Simulation summary

CH6BeBr3P [Pc] was studied in r2SCAN+rVV10 shifted to the HSE06 gap, where its n∞ equals 1.75, its high-frequency dielectric constant ε∞ equals 3.08, its index of refraction n for 589 nm light equals 1.78, its birefringence Δn at long wavelengths equals 0.012, its Δn at 589 nm equals 0.013 and its Abbe coefficient equals 37.
Within r²SCAN, double perovskite NbLuSr2O6 is found to have a root-mean-square displacement of Sr along one axis at 0 K of 0.042 Å, a root-mean-square displacement of Lu along one axis at 0 K of 0.029 Å, a root-mean-square displacement of Nb along one axis at 0 K of 0.031 Å and a root-mean-square displacement of O along one axis at 0 K of 0.060 Å.
Within HSE06 with spin–orbit coupling, holes in GeTe [Pnma] is found to have a Seebeck coefficient S at T = 900 K and doping concentration 1e+18 cm⁻³ of -13 uV/K, a Seebeck coefficient S at T = 900 K and doping concentration 1e+19 cm⁻³ of 274 uV/K, a Seebeck coefficient S at T = 900 K and doping concentration 1e+20 cm⁻³ of 201 uV/K and a Seebeck coefficient S at T = 900 K and doping concentration 1e+21 cm⁻³ of 77 uV/K.
Within r2SCAN and r2SCAN+rVV10, thorium diselenide [Pnma, no. 62] is found to have a static dielectric constant ε0 of 26.6.
a-In2O3-SiO2 (molar ratio 61.3:38.7) was studied in r2SCAN with HSE06's shift (remark: a learned potential made the glass), where its real part of the refractive index at 633 nm equals 1.939.
Within HSE, GaAuTe2 [Ibam, no. 72] is found to have a calculated smallest direct gap of 0.34 eV, a calculated Eg (with SOC) of 0.29 eV and a calculated smallest direct gap including spin–orbit coupling (SOC) of 0.29 eV.
Within r²SCAN, Pt8RhNi2 [C2/m, no. 12] is found to have a net magnetic moment μ of 0.49 μB per atom.
Within r2SCAN+rVV10 with HSE06 band edges, a vertical AlOCl/In2Se3-oct heterostructure of monolayers is found to have a conduction band offset of AlOCl with respect to In2Se3-oct of 4.02 eV.
Within HSE, a (100) slab of silver thioarsenate [Pmn2_1, no. 31] (15.5 Å thin film) is found to have a surface electron affinity χ of 4.22 eV.
cubic zirconium tungstate [P2_13, no. 198] was studied in PBE+U, where its aggregate shear modulus equals 31.0 GPa, its tensile modulus (isotropic) equals 83.5 GPa, its ν (polycrystalline) equals 0.348, its elastic stiffness constant C11 equals 143 GPa, its elastic stiffness constant C12 equals 66.0 GPa and its elastic stiffness constant C13 equals 66.0 GPa. When it is measured, the C11 is 127.6 GPa (alpha, cubic, single crystal, 300 K, pulse-echo ultrasound) and the C12 is 75.5 GPa (0 K, resonant ultrasound).
A (110) slab of LaCN2F [P2_1/m, no. 11] (6.3 Å thin film) was studied in HSE (remark: doubtful: the cells may differ in a second way, such as a distortion that only some of them made, so their differences needn't come from the stated change), where its calculated VBM–CBM gap equals 4.84 eV.
NbPd15Sn4 [P4/mmm] was studied in r²SCAN, where its R(450 nm) equals 60 %, its R(550 nm) equals 66 %, its R(633 nm) equals 66 % and its R(650 nm) equals 66 %.